Crystal & Space group & Case & Method & Volume per atom [A^3/atom] & experiment \\
\hline
stannite-type CdCu2SiTe4 & - & under uniaxial strain of -1% in the [100] direction & HSE06 hybrid DFT & 28 & - \\
Ni0.5Cu0.5Nb2O6 & Pbcn & random alloy & r2SCAN+U & 11 & - \\
BaIn4Ga3 & P4/mmm & - & r2SCAN meta-GGA & 26 & - \\
Ca2CdTe3 (calcium cadmium telluride) & P-3m1, No. 164 & - & r2SCAN meta-GGA & 31 & - \\
Rh3Zn2Sb & P-3m1 & +1% uniaxial strain along [11-20] & DFT (PBEsol) & 14 & - \\
AgCuO2 (silver copper oxide) & P21/c, No. 14 & - & r2SCAN meta-GGA & 12 & volume 11.88 Å³/atom (diffraction) \\
MoCo4 intermetallic & I4/m, No. 87 & - & optPBE-vdW & 12 & - \\
ZrRuAu2 & P4/mmm & - & PET-OMat-S (machine-learned potential) & 17 & - \\
LiAcHf2N4 & Cmcm & - & r2SCAN meta-GGA & 13 & - \\
Ni3Zn3Al & R-3m & - & HSE06 hybrid DFT & 13 & - \\
CuPbP2O7 & P21/c, No. 14 & - & r2SCAN+U & 13 & - \\
SrP3 (strontium phosphide) & C2/m, No. 12 & - & r2SCANh & 23 & - \\
Ti17O24N6 & C2, No. 5 & - & r2SCAN+U & 12 & - \\
Y6ReO12 (yttrium rhenium oxide) & R-3, No. 148 & - & r2SCAN meta-GGA & 13 & - \\
La3RuPd & P-1 & - & r2SCAN meta-GGA & 29 & - \\
InNpSnCl6 (indium neptunium tin chloride) & P-31c, No. 163 & - & r2SCAN+rVV10 & 33 & - \\
Ti2NiRu intermetallic & P4/mmm, No. 123 & - & r2SCAN meta-GGA & 14 & - \\
Sr16TiV7O32 & P4/mmm & - & r2SCAN+U & 13 & - \\
BaSrCuGe2Si & Fmmm & - & r2SCAN meta-GGA & 25 & - \\
BaCaAu4 intermetallic & P6/mmm, No. 191 & - & r2SCAN meta-GGA & 25 & - \\
Pt2RhCo4Ni & P4/mmm & - & DFT (PBEsol) & 12 & - \\
SnAg2SrS3Se & P21, No. 4 & - & r2SCAN meta-GGA & 25 & - \\
CuCNS & P63mc, No. 186 & under uniaxial strain of -1.6% in the [1-100] direction & DFT (PBEsol) & 17 & unstrained CuCNS (Pbca): volume 16.53 Å³/atom (diffraction) \\
hexagonal Ni2In & P63/mmc & - & r2SCAN meta-GGA & 14 & volume 12.97 Å³/atom (diffraction) \\